Simulation summary

r2SCAN meta-GGA run on Ca2SSe (R-3m) finished: mean atomic volume = 24.7 Å^3/atom
r2SCAN meta-GGA run on Fe2Ni5Zn (I4/mmm) finished: mean atomic volume = 11.1 Å^3/atom
DFT (PBEsol) run on ZnSe (Fm-3m) finished: mean atomic volume = 18.3 Å^3/atom; vs experiment: ZnSe (F-43m): volume = 22.76 Å³/atom (diffraction)
PET-OMat-S (machine-learned potential) run on Fe2CoNiB4 (Amm2), -1% biaxial strain in the (010) plane finished: mean atomic volume = 7.8 Å^3/atom